Calculated properties

At the r2SCAN meta-GGA level, delafossite PrCuO2 shows a cell volume per atom of 17.7 Å3/atom. When it is measured, the volume is 17.34 Å³/atom (diffraction).
At the HSE06 hybrid DFT level, PdAl2 (Fm-3m) (+2.4% biaxial strain in the (001) plane) shows a cell volume per atom of 17.5 Å3/atom.
According to r2SCAN meta-GGA, orthorhombic Fe2NiSn3 (Cmmm, #65) has a cell volume per atom of 17.9 Å3/atom.
According to SevenNet-0+D3(BJ) (machine-learned potential), trigonal In5AlP4As2 (P3m1, #156) (+1% isotropic strain within the (11-20) plane) has a cell volume per atom of 25.7 Å3/atom.
According to HSE06 hybrid DFT, RhCu3Al4 (P4/mmm) has a cell volume per atom of 13.2 Å3/atom.
According to PET-MAD-S 1.6+D3(BJ) (machine-learned potential), rock-salt CdS (Fm-3m) has a cell volume per atom of 19.8 Å3/atom. Experiment gives CdS (F-43m) a volume of 24.81 Å³/atom (diffraction).
At the PET-OMAD-S (machine-learned potential) level, tetragonal HfZrZnGa (I-4m2, #119) shows a cell volume per atom of 17.7 Å3/atom.
At the optB88-vdW level, trigonal B4NP2As (P3m1, #156) (at 5 GPa) shows a cell volume per atom of 10.6 Å3/atom.
At the r2SCAN+SOC level, tetragonal Hf2Ti2IrCu (P4/mmm, #123) shows a cell volume per atom of 16.9 Å3/atom.
According to r2SCAN+rVV10, TaMo2Se2Te4 (P3m1) has a cell volume per atom of 25.3 Å3/atom.
At the r2SCAN+rVV10 level, AgCuBr2 (Cm) shows a cell volume per atom of 25.5 Å3/atom.
At the PET-MAD-S 1.6 (machine-learned potential) level, monoclinic RbKPdBr3Cl (Pm, #6) shows a cell volume per atom of 34.3 Å3/atom.
According to DFT-LDA, Ti2TaPd3Ge3 (Amm2) has a cell volume per atom of 15.0 Å3/atom.
According to r2SCAN meta-GGA, Mg2AlSiB4 (P-6m2) has a cell volume per atom of 11.0 Å3/atom.
According to r2SCAN meta-GGA, orthorhombic TiGaSi (Cmcm, #63) has a cell volume per atom of 14.9 Å3/atom.
At the r2SCAN meta-GGA level, ScPt2Au (P4/mmm) shows a cell volume per atom of 16.3 Å3/atom.
At the PET-OMat-S (machine-learned potential) level, hexagonal Zr3IrCuNiAl3 (P-6, #174) shows a cell volume per atom of 16.8 Å3/atom.
At the r2SCAN+U level, rhombohedral CaPuBr6 (R-3, #148) shows a cell volume per atom of 34.3 Å3/atom.
At the r2SCAN meta-GGA level, orthorhombic Sr2Ag4Zn5 (Fmmm, #69) shows a cell volume per atom of 20.8 Å3/atom.
At the r2SCAN+U level, orthorhombic ZnNiPt2O6 (Cmmm, #65) shows a cell volume per atom of 10.6 Å3/atom.
At the r2SCAN meta-GGA level, Mg3Pd (P63cm) shows a cell volume per atom of 19.2 Å3/atom. In experiments on Mg3Pd (P63cm), the volume is 19.39 Å³/atom (293 K, diffraction).
According to DFT (PBEsol), hexagonal Ni2GaSb (P-6m2, #187) has a cell volume per atom of 15.3 Å3/atom.
According to DFT (PBEsol), hexagonal LuPtP (P-6m2, #187) has a cell volume per atom of 17.8 Å3/atom.
According to HSE06 hybrid DFT, V2Nb2MoWP6 (R3) has a cell volume per atom of 14.3 Å3/atom.
According to PET-OMat-S (machine-learned potential), tetragonal Ti3Pd5 (P4/mmm, #123) has a cell volume per atom of 15.7 Å3/atom.
According to r2SCAN meta-GGA, monoclinic Cd3ZnHg2O6 (C2/c, #15) has a cell volume per atom of 14.6 Å3/atom.
At the r2SCAN+rVV10 level, triclinic selenium disulphide (SeS2) (P1, #1) shows a cell volume per atom of 27.3 Å3/atom.
At the r2SCAN meta-GGA level, monoclinic Ni3RuSi4 (Pm, #6) shows a cell volume per atom of 12.3 Å3/atom.
According to PET-OMAD-S (machine-learned potential), tetragonal AgGaSiSe4 (I-4, #82) has a cell volume per atom of 24.6 Å3/atom.
According to HSE06 hybrid DFT, orthorhombic ScIn2AlN4 (Cmmm, #65) (at 6 GPa) has a cell volume per atom of 11.0 Å3/atom.
At the MS-B86bl level, rhombohedral La6FeRuBi2 (R3m, #160) (remark: doubtful) shows a cell volume per atom of 30.7 Å3/atom.
According to r2SCAN+rVV10, orthorhombic V2SSe3 (Pmn2_1, #31) has a cell volume per atom of 20.1 Å3/atom.